* KAgSbSe3 [P21/m]: r²SCAN+rVV10 unscreened Drude plasma frequency ħω_p 1.68 eV, minimum unscreened plasma energy over polarizations 0.95 eV, lowest plasmon energy 14.26 eV, total solar absorptance of an opaque surface 71 %, visible light transmission (VLT) through a 10 nm film 68 %, hyperbolic bandwidth 0.14 eV
* delta1-molybdenum mononitride, dilute solid solution of sulfur: r2SCAN (remark: it replaces N) enthalpy of dissolution per solute atom at saturation 1.97 eV, volume change ΔV 9.1 Å³ per solute atom
* indium [P6<sub>3</sub>/m], (10-10) face, 10.1 Å thick: PBEsol average distance from each atom to its closest neighbor 2.960 Å, slab thickness between the outermost nuclei 7.758 Å, shortest interatomic contact 2.843 Å
* AlNbCl8 [Cmcm]: r²SCAN+rVV10 ρ 2.52 g cm⁻³
* ordered Cd<sub>0.2</sub>Zn<sub>0.8</sub>Se [I-4m2]: G0W0@r²SCAN (with r²SCAN's spin-orbit coupling added) computed min. direct gap (G0W0, incl. SOC) 2.32 eV, computed ΔE<sub>g</sub> (direct minus fundamental, SOC-corrected G0W0) 0.00 eV
* strontium nitride fluoride [Fd-3m], (001) face, 5.3 Å thick: vdW-DF2 computed bandgap energy 0.26 eV
* GaNiS<sub>2</sub> [I2<sub>1</sub>2<sub>1</sub>2<sub>1</sub>], 600 K: r2SCAN grain-interior phonon thermal conductivity parallel to a at 100 nm grain size 1.5 W/m-K, b-axis κ<sub>ph</sub> within one 100 nm crystallite 1.5 W/m-K, c-axis κ<sub>ph</sub> within one 100 nm crystallite 1.4 W/m-K
* Br<sub>7</sub>CsTi<sub>2</sub> [P2<sub>1</sub>/m]: r²SCAN+U+rVV10 mean atoms-in-molecules (AIM) charge on Cs 0.87 e, mean atoms-in-molecules (AIM) charge on Ti 1.79 e, mean atoms-in-molecules (AIM) charge on Br -0.64 e
* Eu<sub>3</sub>NpO<sub>7</sub> [P-1]: HSE06 computed bandgap energy 0.00 eV
* Au<sub>9</sub>Mg<sub>3</sub>Y<sub>2</sub> [C222]: r2SCAN volume per atom 19.1 Å³/atom
* C<sub>18</sub>H<sub>16</sub>N<sub>2</sub> [P-1]: r²SCAN+rVV10 shifted to the HSE06 gap index of refraction at 589 nm along a principal axis tilted 49° from a 1.57, refractive index at 589 nm in a direction 20° from the b axis 2.13, refractive index at 589 nm at 22° to the c axis 2.47
* tiemannite (mercury selenide): vdW-DF3-opt2 total magnetic moment per atom 0.00 Bohr magnetons per atom
* GeTeZr [P4/nmm]: r²SCAN+rVV10 volume per atom 22.8 Å³/atom; vs measured: volume 21.42 Å³/atom (diffraction)
* Al<sub>4</sub>B<sub>4</sub>BaO<sub>14</sub>Pb [P-1], pH: 7: a Pourbaix diagram (r²SCAN, with tabulated energies of ions and oxides) energy above the Pourbaix hull at pH = 7 and E = 1.23 V 0.14 eV per atom, dissolved plus gaseous atom fraction on an O- and H-free basis (pH = 7, E = 1.23 V) 50 %
* calcium oxide [P6<sub>3</sub>/mmc], (10-10) face: r2SCAN surface energy σ 0.84 J m-2; vs measured: CaO (Fm-3m): mean surface energy 1.31 J/m² (heat of solution)
* Hf<sub>2</sub>N<sub>2</sub>O [P1]: r2SCAN formation energy relative to the convex hull 6 meV/atom, cohesive energy per atom 7.49 eV per atom, ρ 10.48 g cm⁻³, formation enthalpy with spin-orbit coupling -2.460 eV per atom
* AsCs<sub>2</sub>F<sub>6</sub>Na [Fm-3m]: PET-MAD-S 1.6 (machine-learned potential) v<sub>L</sub> (polycrystal) 3.845 km/s, polycrystalline shear wave velocity 2.135 km/s, Debye temperature from elastic constants 273.2 K
* BaSrPd3P3 [Immm]: r2SCAN principal EFG component V<sub>zz</sub> at the Ba site 5.24 ×10²¹ V/m², η of the EFG at Ba 0.06, Ba NQCC (absolute value) 29.9 MHz, highest ν<sub>NQR</sub>(Ba) 14.9 MHz, principal EFG component V<sub>zz</sub> at the Sr site 1.85 ×10²¹ V/m², η of the EFG at Sr 0.50
* CoFe<sub>7</sub> [P2/m]: r2SCAN stiffness coefficient c<sub>11</sub> 298 GPa, stiffness coefficient c<sub>12</sub> 115 GPa, stiffness coefficient c<sub>13</sub> 119 GPa, stiffness coefficient c<sub>22</sub> 303 GPa, stiffness coefficient c<sub>23</sub> 138 GPa, stiffness coefficient c<sub>33</sub> 304 GPa
* AgPd<sub>2</sub>Pt<sub>3</sub> [P-3m1]: r2SCAN mean atoms-in-molecules (AIM) basin volume for Pd 14.2 Å³, mean atoms-in-molecules (AIM) basin volume for Pt 16.5 Å³, mean atoms-in-molecules (AIM) basin volume for Ag 14.6 Å³
* FeO<sub>6</sub>PaTc [P-31c]: r2SCAN magnetic Curie temperature 553 K, mean-field transition temperature T<sub>MF</sub> 768 K, paramagnetic Curie temperature θ<sub>p</sub> -663 K, bandwidth of the spin-wave dispersion 165 meV, magnon stiffness 976 meV Å², exchange stiffness 7.2 pJ/m
* AuRh<sub>2</sub>Zn<sub>3</sub>Zr<sub>3</sub> [P-62m]: r2SCAN optical absorption per unit volume of a small spherical particle in water between 400 and 700 nm 14 μm²/μm³, optical absorption per unit volume of a small spherical particle in water between 700 and 1350 nm 5.6 μm²/μm³
* WSSe/PbI<sub>2</sub> bilayer: r²SCAN+rVV10 with HSE06 band edges (remark: this method failed a lab check: barrier for holes) valence band offset (PbI<sub>2</sub> relative to WSSe) -1.573 eV
* MoSi2-type AlCr<sub>2</sub>, uniaxial [100] strain of -2%: r²SCAN+rVV10 volume per atom 12.2 Å³/atom
* SSeSn<sub>4</sub>Te<sub>2</sub> [Pm]: r2SCAN computed bandgap energy 0.56 eV
* AlCa<sub>2</sub>Ir<sub>2</sub>Si [P4mm]: r2SCAN E<sub>f</sub> -0.81 eV per atom
* MgCd2S3 [P3m1]: PBEsol lowest optical phonon frequency at Γ (imaginary shown as negative) 38.70 cm⁻¹, lattice thermal conductivity at room temperature, averaged over x, y and z 10.29 W/m-K, κ<sub>ph</sub>(300 K) perpendicular to the c axis 11.17 W/m-K, κ<sub>L</sub> along the c axis at room temperature 8.541 W/m-K, lattice thermal conductivity (κ<sub>xx</sub> + κ<sub>yy</sub> + κ<sub>zz</sub>)/3 at room temperature with one isotope per element 10.63 W/m-K
* Cs<sub>3</sub>Se<sub>8</sub>SnU<sub>3</sub> [R-3m]: r²SCAN+rVV10 computed band gap in the presence of spin-orbit coupling 0.00 eV
* a-Ge-Te-Se-Sb (28 at.% Te, 25 at.% Se and 19 at.% Sb, balance Ge): r²SCAN+rVV10 (remark: a learned potential made the glass; this method failed its lab check; its conductivities tend to be low) κ<sub>AF</sub> at room temperature 0.162 W/m-K, thermal diffusivity coefficient at room temperature 0.124 mm²/s
* SrInPuBr6 [P-31c]: HSE06 computed direct gap E<sub>g</sub>^dir 2.73 eV
* AgLa<sub>3</sub>O<sub>6</sub> [P2/m]: r2SCAN B/G ratio 2.78, compressional wave velocity 5.16 km/s, transverse sound velocity 2.54 km/s, average elastic wave velocity v<sub>m</sub> 2.85 km/s, characteristic Debye temperature Θ 341 K, κ<sub>L</sub>,min 0.92 W/m-K
* CsKNaSb [P-3m1]: vdW-DF3-opt2 lowest optical phonon frequency at Γ (imaginary shown as negative) 36.18 cm⁻¹